Calculated properties

According to DFT (r2SCAN), KHgS in C2/m has a calculated lowest direct band-gap energy E_dir of 1.369 eV.
According to SCAN, CdZn2O3 in Imm2 has a calculated lowest direct band-gap energy E_dir of 0.484 eV.
According to DFT-PBEsol, Cs₂KInI₄ in P2/m has a calculated lowest direct band-gap energy E_dir of 2.842 eV.
According to DFT (r2SCAN), the (110) surface of GaAl₂P₃ in C222₁ (10.4 Å thick film) has a calculated lowest direct band-gap energy E_dir of 1.371 eV.
At the HISS+SOC level, Si4GeSn3 in Amm2 shows a calculated lowest direct band-gap energy E_dir of 0.365 eV and a direction-averaged hole mass mh (harmonic mean) of 0.124 m₀.
According to GW (G₀W₀@r2SCAN), Mg4CdTe5 in P3m1 has a calculated lowest direct band-gap energy E_dir of 2.837 eV.
At the hybrid DFT (HSE06) level, NaLiCdO₂ in P3m1 (biaxial ε∥ = -1.5%, (11-20) plane) shows a calculated lowest direct band-gap energy E_dir of 2.495 eV.
At the r2SCAN+D3(BJ)+SOC level, tetragonal CsAgCl₂ shows a calculated lowest direct band-gap energy E_dir of 3.176 eV.
At the GW (G₀W₀@PBEsol) level, Ca₂HfGeO₆ in I4/m shows a calculated lowest direct band-gap energy E_dir of 6.562 eV and a 50th-percentile optical transition energy of 11.38 eV.
According to HSE06+D3(BJ), C₁₈H₈B₂N₄O₄ in P-1 (under an applied pressure of 1 GPa) has a calculated lowest direct band-gap energy E_dir of 1.504 eV.
According to BEEF-vdW, HfTiGe₂O₈ in Imm2 (biaxial ε∥ = +1.5%, (001) plane) has a calculated lowest direct band-gap energy E_dir of 1.527 eV.
At the DFT-PBEsol level, KSnAs in R3m shows a calculated lowest direct band-gap energy E_dir of 0.577 eV.
According to QSGW, B1 YN (uniaxially strained by -1.5% along [001]) has a calculated lowest direct band-gap energy E_dir of 1.779 eV. Experimentally, unstrained YN (Fm-3m) has a smallest direct gap of 1.45 eV (powder, optical absorption edge).
At the hybrid DFT (HSE06) level, Al₃PSb₂ in I-4m2 (biaxial ε∥ = -3%, (001) plane) shows a calculated lowest direct band-gap energy E_dir of 1.408 eV.
At the GLLB-SC level, C6H14Te5 in C2 (at 3 GPa) shows a calculated lowest direct band-gap energy E_dir of 3.439 eV.
According to RS-DDH, InGa₃P₂As₂ in P3m1 (under an applied pressure of 4 GPa) has a calculated lowest direct band-gap energy E_dir of 1.427 eV.
At the hybrid DFT (HSE06) level, the (11-20) surface of Mg2Cd3Se3Te2 in R3m (8.8 Å film) shows a calculated lowest direct band-gap energy E_dir of 2.431 eV.
According to hybrid DFT (HSE06), hexagonal La₂O₃ in P-3m1 ([1-100]–[0001] shear strain: +1.8%) has a calculated lowest direct band-gap energy E_dir of 5.415 eV. In experiments on La2O3 (C-form, Ia-3), the optical gap is 5.6 eV (film, onset of strong absorption, UV absorption edge).
At the TASK level, Ta₂O₅ in Cmmm shows a calculated lowest direct band-gap energy E_dir of 3.834 eV. In experiments on Ta2O5 (Amm2), the band gap is 4.0 eV (powder, diffuse reflectance).
At the B3LYP level, SrMg2As2 in P-3m1 (+4.5% uniaxial strain along [0001], other dimensions held) shows a calculated lowest direct band-gap energy E_dir of 2.573 eV.
At the HSE06+D3(BJ) level, Bi₂Se₅ in C2/m shows a calculated lowest direct band-gap energy E_dir of 1.040 eV.
At the DSH level, AlInTeS₅ in P1 shows a calculated lowest direct band-gap energy E_dir of 2.922 eV.
According to DSH, Ga₃BP₄ in P-4m2 (biaxial ε∥ = +2.25%, (001) plane) has a calculated lowest direct band-gap energy E_dir of 1.511 eV.
At the hybrid DFT (HSE06) level, Rb₃TaSe₃Te in Cmc2₁ shows a calculated lowest direct band-gap energy E_dir of 2.711 eV.